First-principles data

| crystal | symmetry | system | method | remark | result | observed |
|---|---|---|---|---|---|---|
| SrZnSi2 | Cmcm | - | r2SCAN | - | ε″ (interband, 0.5 eV) 28; ε″ (interband, 0.75 eV) 21; ε″ (interband, 1 eV) 20; ε″ (interband, 1.25 eV) 15; ε″ (interband, 1.5 eV) 15; ε″ (interband, 2 eV) 13 | - |
| C12H22B12Cl12N4 | P-1 | - | r2SCAN + spin-orbit coupling | - | band gap E_g including spin-orbit coupling (r2SCAN) 3.91 eV | - |
| Mg5TiPt6 | Immm | - | r2SCAN | - | cell volume per atom 15.5 Å3/atom | - |
| KCu2H3Se2O10 | C2/m | - | r2SCAN+U | - | Curie–Weiss temperature 3.6 K | - |
| Ba(SCN)2 | C2/c | - | HSE06 | - | computed band gap 5.12 eV | - |
| Tl2AuF8 | C2/m | - | r2SCAN shifted to the HSE06 gap | - | refractive index n (λ → ∞) 1.82; high-frequency relative permittivity 3.32; index of refraction at 589 nm 1.91; double refraction at long wavelengths 0.170; birefringence at 589 nm 0.241; photon energy hν at the 1 per micron onset of direct absorption 1.79 eV | - |
| Sc4Hf2C3S3 | C2/c | - | r2SCAN | - | plasma frequency 3.52 eV; rms Fermi velocity ⟨v_F²⟩^(1/2) 5.09 ×10⁵ m/s; resistivity–mean free path product (ρλ) 20.8 ×10⁻¹⁶ Ω m²; minimum plasma energy ħω_p 0.71 eV; maximum plasma energy ħω_p 4.30 eV; product of bulk resistivity and mean free path (ρ_0λ) along the optimal axis 14.0 ×10⁻¹⁶ Ω m² | - |
| TlCrF4 | C2/c | - | r2SCAN+U | - | Bader volume averaged over Tl sites 26.9 Å3; Bader volume averaged over Cr sites 7.5 Å3; Bader volume averaged over F sites 13.3 Å3 | - |
| Li2NiCoF6 | R3 | - | r2SCAN+U | - | magnetic ordering (Curie) temperature 43 K; MFA critical temperature T_c 61 K; Curie–Weiss temperature -56 K; magnon bandwidth W 16 meV; magnon stiffness constant D 139 meV Å²; micromagnetic exchange stiffness 0.55 pJ/m | - |
| TaRhNiAu | I-4m2 | - | r2SCAN+rVV10 | - | cell volume per atom 14.4 Å3/atom | - |
| BiHgOS | C2 | - | r2SCAN | - | cell volume per atom 21.6 Å3/atom | - |
| MgCd2PbSSe3 | Pm | - | r2SCAN | without LO-TO splitting | highest-frequency Γ mode without LO–TO splitting 353 cm^-1 | - |
| kyanite (Al2SiO5) | P-1 | - | HSE06 | - | computed minimum direct band gap 7.82 eV; computed fundamental gap including spin–orbit effects 7.70 eV | band gap 9.4 eV (kyanite, 300 K, normal-incidence specular reflectance) |
| Ca5Ir19P12 | P-62m | - | r2SCAN | - | cell volume per atom 15.1 Å3/atom | volume 15.05 Å³/atom (diffraction) |
| YScO3 | Pnma | - | DD-RSH-CAM with spin-orbit coupling | - | computed difference between the lowest direct and fundamental band gaps (E_dir − E_g) in DD-RSH-CAM 0.07 eV | - |
| Pd5Pt2In2 | C2/m | - | r2SCAN | - | 400–700 nm absorption cross section per volume of a sphere in water in the small-particle limit 20 μm²/μm³; 700–1350 nm absorption cross section per volume of a sphere in water in the small-particle limit 4.6 μm²/μm³ | - |
| Ba2NbN3 | C2/c | CB electrons | HSE06 + spin-orbit coupling | - | 600 K Seebeck coefficient when doped to 1e+18 carriers per cubic centimeter -603 uV/K; 600 K Seebeck coefficient when doped to 1e+19 carriers per cubic centimeter -406 uV/K; 600 K Seebeck coefficient when doped to 1e+20 carriers per cubic centimeter -214 uV/K; 600 K Seebeck coefficient when doped to 1e+21 carriers per cubic centimeter -82 uV/K | - |
| Ca2PF | Pmmn | - | r2SCAN | - | lowest zone-center optical phonon frequency (negative if imaginary) 97.46 cm^-1; mean phonon thermal conductivity κ_ph at a temperature of 300 K 6.735 W m⁻¹ K⁻¹; isotropic average of the lattice thermal conductivity tensor at 300 K in the absence of isotopic disorder 6.823 W m⁻¹ K⁻¹ | - |
| CaYTiPt2 | I-4m2 | - | PBEsol+DMFT | - | highest long-lived on-site d-electron moment in the paramagnetic (PM) phase 0.336 μB; maximum instantaneous local moment of a d shell 1.666 μB; m*/m_band 1.182 | - |
| Ti2IrIn | P4/mmm | - | r2SCAN | - | occupation n_5p per In atom 2.5; band center ε_5p − E_F of occupied In states -3.15 eV | - |
| Pd2CuAgAu4 | P4/mmm | - | r2SCAN | - | bulk modulus 153 GPa | - |
| NaSc2PaO6 | R3 | - | HSE06 | - | computed band gap 5.21 eV | - |
| melt-quenched amorphous GeTe (atomic ratio Ge:Te = 28:72) | - | - | r2SCAN+rVV10 | a learned potential made the glass | mass density (ρ) 5.438 g cm⁻³; Young modulus 20.839 GPa; CN_avg 2.650; average bond distance 2.692 Å; formation energy per atom 0.066 eV/atom | - |
| CoIn2NpO8 | C2/m | - | r2SCAN+U | - | mean net atomic charge of Co from Bader analysis 1.59 e; mean net atomic charge of In from Bader analysis 2.02 e; mean net atomic charge of Np from Bader analysis 2.99 e; mean net atomic charge of O from Bader analysis -1.08 e | - |
| Sc2Rh | Fddd | - | r2SCAN | - | cell volume per atom 20.0 Å3/atom | - |
| Tm2Si2O7 | C2/m | - | r2SCAN shifted to the HSE06 gap | - | refractive index n (λ → ∞) 1.70; high-frequency relative permittivity 2.90; index of refraction at 589 nm 1.72; double refraction at long wavelengths 0.048; birefringence at 589 nm 0.050; Abbe number (ν_d) 69 | - |
| CaY2Sn2 | P4/mbm | - | r2SCAN | - | Y-site V_zz 2.28 ×10²¹ V/m²; quadrupole asymmetry parameter for yttrium 0.26; Ca-site V_zz 0.45 ×10²¹ V/m²; quadrupole asymmetry parameter for calcium 0.00; magnitude of the Ca quadrupole coupling constant 0.449 MHz; highest ν_NQR(Ca) 0.096 MHz | - |
| PbNiF6 | Fm-3m | - | r2SCAN | - | cell volume per atom 16.5 Å3/atom | PbNiF6 (R-3): volume 13.71 Å³/atom (diffraction) |
| LaNiO3 | Imma | -1.5% isotropic strain within the (001) plane | r2SCAN | - | longest Ni–X distance (X = first-shell neighbor) 1.928 Å; (001) out-of-plane strain 1.454 % | - |
| Au2S | Pn-3m | CB electrons | HSE06 + spin-orbit coupling | - | maximum power factor per unit relaxation time (PF/τ) for Seebeck magnitudes ≥ 100 μV/K at 600 K 35 ×10¹⁰ W/(m K² s) | - |
| Fe4RhGa2 | R-3m | - | r2SCAN | - | calculated density 8.74 g cm⁻³; energy above the lowest-energy combination of other phases 51 meV atom⁻¹; energy of cohesion 4.49 eV/atom; electronic DOS g(E_F) 0.46 per eV per atom | - |
| Na6Au2O | Fm-3m | - | r2SCAN | - | electron population outside the atomic regions per formula unit 0.41 | - |